DFT results

| formula | space group | case | experimental value | functional | remark | result |
|---|---|---|---|---|---|---|
| Zr5Pt2.25Ir0.75 | P63/mcm | random alloy | - | r²SCAN | - | mixing energy -9.4 meV/atom; interaction parameter -0.134 eV per shared site; density 10.87 g/cm³; volume above Vegard's law 0.5 % |
| Ti5Bi | Cmmm | - | - | r²SCAN | - | energy of formation -0.11 eV per atom |
| CaY4Mg5 | P4/mmm | - | - | r²SCAN | - | log moment slope with log volume 0.48; hydrostatic bulk modulus 39.6 GPa |
| NbMnCa2O6 | P2_1/m, #11 | - | - | r2SCAN+U shifted to the HSE06 gap | - | calculated onset above band gap 0.34 eV; onset of direct absorption at 10 per μm 3.65 eV; direct absorption at 589 nm 0.00 per μm; efficiency of an ideal solar cell 0.5 μm thick by direct absorption 7.6 % |
| beta-Ga2O3 | C2/m, #12 | In-S pair (In_Ga–S_O) | - | PBE0 | In_Ga–S_O(+4) may not be converged; S_O(+4) may not be converged; the host may rearrange around S_O(+4) | binding energy (positive if they attract) (In_Ga(0) + S_O(+4) → In_Ga–S_O(+4)) -0.18 eV |
| Pt2TiMgSb2 | I-42d, #122 | - | - | r²SCAN | - | elastic constant (C11) 185 GPa; elastic constant (C12) 98.6 GPa; elastic constant (C13) 96.2 GPa; elastic constant (C33) 190 GPa; elastic constant (C44) 67.1 GPa; elastic constant (C66) 61.9 GPa |
| SnNTe | P2_1/c, #14 | - | - | r2SCAN+rVV10 | - | elastic constant (C44) 40.8 GPa; elastic constant (C55) 4.7 GPa; elastic constant (C66) 2.1 GPa; elastic constant (C15) 1.1 GPa; elastic constant (C25) -6.2 GPa; elastic constant (C35) -10.0 GPa |
| SrBa3 | P-6m2, #187 | - | - | HISS | - | volume 66.3 Å³ per atom |
| Mn2O3 | R-3, #148 | - | Mn2O3 (Pbca): ordered moment = 3.3 μB (for Mn, 2 K, neutron powder diffraction) | PBEsol | - | density of states within about 0.2 eV of the Fermi level 0.615 states/eV per atom; largest spin moment on one atom 2.386 μB |
| Y3SrSe4 | Cmmm, #65 | - | - | r2SCAN+rVV10 | - | permittivity at 633 nm (ε1) -2.7; permittivity at 633 nm (ε2) 1.7 |
| SnInSb | P6_3mc, #186 | - | - | PET-OMAD-S (machine-learned potential) | - | elastic constant C44 29.12 GPa; Poisson's ratio (Hill average) 0.315; longitudinal speed of sound in a polycrystal 2.881 km/s; transverse speed of sound in a polycrystal 1.497 km/s; elastic Debye temperature 162.4 K |
| Cd4SeSTe2 | Aem2, #39 | - | - | r²SCAN | - | elastic Debye temperature 177.7 K |
| Al5Pd3Ba | Cmcm, #63 | - | - | r²SCAN | - | mean Bader basin volume (Ba) 26.7 Å³; mean Bader basin volume (Pd) 31.6 Å³; mean Bader basin volume (Al) 10.6 Å³ |
| WCs3F7 | P4/mbm, #127 | - | - | r2SCAN+U | - | nearest neighbours (W–F) 1.96 Å; nearest neighbours (Cs–F) 2.96 Å |
| Pt9Mg2Y | R-3m, #166 | - | - | r²SCAN | - | states at the Fermi level 0.68 per eV per atom |
| SnSe (010) (Cmcm) covered by trigonal BaMg2Bi2 (0001) | - | - | - | r2SCAN+rVV10 | - | work of separation 0.64 J/m²; shortest distance across 2.73 Å |
| CdC12N2H10Br2 | P-1 | - | - | r2SCAN+rVV10 shifted to the HSE06 gap | - | refractive index at 589 nm (at 29° from a) 1.70; refractive index at 589 nm (at 44° from c) 2.00; refractive index at 589 nm (at 31° from b) 2.44 |
| 2H-GaP | - | Si-for-Ga substitution (Si_Ga), optimal growth conditions for forming the defect | - | r2SCAN with HSE06 band edges | further charges may be stable | formation energy with Fermi level at valence band top (charge +1) -0.74 eV; formation energy with Fermi level at valence band top (charge -1) 3.46 eV |
| BiKSTe | R3m, #160 | - | - | HSE06 | - | lowest optical phonon at the zone centre (negative if imaginary) 55.18 cm⁻¹ |
| Sc3LuC3 | Cc, #9 | - | - | r2SCAN+SOC | doubtful: it includes the strain energy of another functional's geometry | energy of formation -0.67 eV per atom |
| SrMgH4 | Cmc21 | at 300 K | - | r²SCAN | - | lattice thermal conductivity 3.5 W/(m K); isotopically pure lattice thermal conductivity 3.5 W/(m K); lattice thermal conductivity in 100 nm grains 2.4 W/(m K); lattice thermal diffusivity 2.0 mm²/s; isochoric heat capacity 1.70 MJ/(m³ K); heat capacity weighted anharmonic linewidth percent of frequency 6.2 |
| Nb4S3Se5 | P3m1 | +2.4% uniaxial strain along [1-100] | - | v2-sregTM | - | density of states within about 0.4 eV of the Fermi level 0.726 states/eV per atom |
| Al11MgLaO19 | P6_3mc, #186 | - | - | r2SCAN shifted to the HSE06 gap | - | onset of direct absorption at 1 per μm 7.01 eV; calculated onset above band gap 0.14 eV; onset of direct absorption at 10 per μm 7.20 eV; direct absorption at 589 nm 0.00 per μm; efficiency of an ideal solar cell 0.5 μm thick by direct absorption 0.0 % |
| ZrBaF6 | P2_1/c, #14 | - | - | r²SCAN | - | vibrational free energy (50 K) 48 meV/atom; vibrational free energy (100 K) 46 meV/atom; vibrational free energy (200 K) 32 meV/atom; vibrational free energy (298 K) 9 meV/atom; vibrational free energy (600 K) -101 meV/atom; vibrational free energy (1000 K) -303 meV/atom |